crystal; space group; case; method; computed lowest direct bandgap [eV]; experimental value
BeZnS2; P-4m2, no. 115; under uniaxial strain of -3.6% in the [100] direction; HSEsol; 3.890; -
α-Mg3Sb2; -; external pressure of 1 GPa; GW (G₀W₀@PBE); 1.712; -
BN; Fmm2; at 4 GPa; HSE06@PBE; 5.918; BN (hexagonal (h-BN), P63/mmc): smallest direct gap 6.45 eV (film, doped, 300 K, photocurrent excitation spectroscopy)
MgBe2N2; P-3m1, no. 164; external pressure of 1.5 GPa; GGA-PBEsol; 5.130; -